compound, space group, case, theory, remark, result, measured
BaPd, Cmcm, -, PBEsol, -, calculated density 7.00 g/cm³; N(EF) 0.19 per eV per atom, -
amorphous Hf85Y15 oxide, -, -, r2SCAN+rVV10, a learned potential made the glass, mass density (ρ) 8.89 g/cm³, -
Cu3Au-type Ni3Mn, -, -, r²SCAN, -, calculated density 8.587 g/cm³; average nearest-neighbor distance ⟨dNN⟩ 2.509 Å; a 3.548 Å; mean bond length between the Mn site and its 12 nearest neighbours 2.509 Å, a = 3.59 Å (295 K)
MoSi3C4, "Fmm2, orthorhombic", Amm2 ordering, r²SCAN, -, calculated density 4.234 g/cm³; average nearest-neighbor distance ⟨dNN⟩ 1.919 Å; a 6.329 Å; cell parameter along the b axis 6.330 Å; c-axis length 8.938 Å, -